r2SCAN+rVV10 gives bismuth monochloride (space group C2/m, #12) an interchain binding energy of 245 meV/Å.

PBE gives a free-standing 2D crystal of BiSbSTe<sub>2</sub> an enthalpy of formation of -0.23 eV per atom.

linear response in PBEsol gives AlBePdLi (space group F-43m, #216) an electron-phonon coupling constant λ of 0.46.

PBEsol predicts that Be<sub>2</sub>SrN<sub>2</sub> (space group I4/mcm, #140) has a hole effective mass (harmonic mean over directions) of 2.535 m_0.

r2SCAN+rVV10 gives NaH<sub>2</sub>BS<sub>3</sub>O<sub>12</sub> (space group P1, #1) a volume of 11.5 A^3/atom.

r2SCAN gives CaSr<sub>7</sub>Si<sub>4</sub>S<sub>16</sub> (space group P1, #1) a net magnetic moment μ of 0.00 μ_B/atom.

GW (G₀W₀@r2SCAN) predicts that Ba<sub>5</sub>SrO<sub>10</sub>C<sub>2</sub> (space group P2/c, #13) has a theoretical band gap E<sub>g</sub> of 6.13 eV.

r2SCAN predicts that Ru<sub>3</sub>Mo (space group P-6m2, #187) has a resistivity–mean free path product in the basal plane of 5.237 10⁻¹⁶ Ω m² and a bulk resistivity × MFP, c direction of 6.434 10⁻¹⁶ Ω m².

LDA predicts that PtCs<sub>2</sub>C<sub>2</sub> (space group P-3m1, #164) has a softest optical mode frequency at q = 0 (negative if unstable) of 30.26 cm^-1.

r2SCAN+rVV10 gives Sr<sub>2</sub>SiP<sub>4</sub> (space group I-42d, #122) a net magnetic moment μ of 0.00 μ_B/atom.

PBE0@PBE predicts that NaH (space group Fm-3m) (at 12 GPa) has a theoretical min. direct gap of 7.277 eV.

PBE gives BiTlF<sub>6</sub> (space group R-3, #148) a theoretical E<sub>g</sub> (direct) of 2.58 eV.

HSE06 predicts that AlBeH<sub>5</sub> (space group P2<sub>1</sub>, #4) has a theoretical E<sub>g</sub> (direct) of 4.80 eV, a calculated density of 1.11 g/cc and an energy relative to competing phases of 13 meV atom⁻¹.

Experimentally, Li3Sb (Fm-3m) has a smallest direct gap of 3.1 eV (film, optical). PBE+D3(BJ) predicts that Li3Sb (space group Fm-3m) (at 3 GPa) has a theoretical min. direct gap of 3.192 eV.

r2SCAN gives ScHfV2Si2 (space group I4mm) a maximum magnetic moment on an individual atom of 0.91 μB, a net magnetization of 0.00 T, a magnitude of the spin polarisation P at the Fermi energy of 0.0 % and a lowest energy among non-FM spin configurations, referenced to FM of -17 meV per magnetic atom.

r2SCAN+rVV10 predicts that AgTlS (space group Pnma, #62) has a DOS effective mass of electrons m<sub>de</sub> of 0.60 m_0, an electron effective mass in the lightest direction of 0.23 m_0, a heaviest principal electron mass of 0.54 m_0, a CB to CB+1 separation ΔE at the CBM k-point of 0.80 eV, a hole DOS mass of 1.31 m_0 and a m<sub>h</sub>* along the lightest direction of 0.60 m_0.

PBE gives a Ga-for-Ni substitution (Ga<sub>Ni</sub>) in ilmenite nickel titanate (space group R-3, #148) (1/8 substitution) a total spin magnetic moment of the cell of 13 μB and a maximum spin magnetic moment on a single atom of 1.460 μB.

r2SCAN+rVV10 gives T2-MgAl2C2 (space group P-3m1) a bulk modulus B<sub>0</sub> of 145 GPa.

GFN1-xTB (tight binding) predicts that GeSi<sub>3</sub> (space group P3m1, #156) ((0001) in-plane biaxial strain of -0.8%) has a hole effective mass (harmonic mean over directions) of 0.324 m_0, an energy difference ΔE with respect to the unstrained lattice of 1.657 meV atom⁻¹ and a mean biaxial stress (tension positive) of -1.475 GPa.

r2SCAN gives AuSb7Te (space group P3m1) a volume of 29.1 A^3/atom.

Measurements on Li2O (Fm-3m) at ambient pressure find a band gap of 8.0 eV. LDA predicts that antifluorite lithium oxide (at 6 GPa) has a theoretical band gap E<sub>g</sub> of 4.98 eV.

r2SCAN gives PbCaBa (space group Pnma, #62) a net magnetic moment μ of 0.00 μ_B/atom.

HSE06 predicts that rubidium hexafluorotantalate (space group R-3, #148) has a volume of 17.9 A^3/atom.

In the lab, Eu2SiO4 (P21/c) shows a band gap of 2.5 eV (295 K, optical absorption edge). r2SCAN predicts that Eu2SiO4 (space group P21/c) has a theoretical E<sub>g</sub> (direct) of 0.56 eV.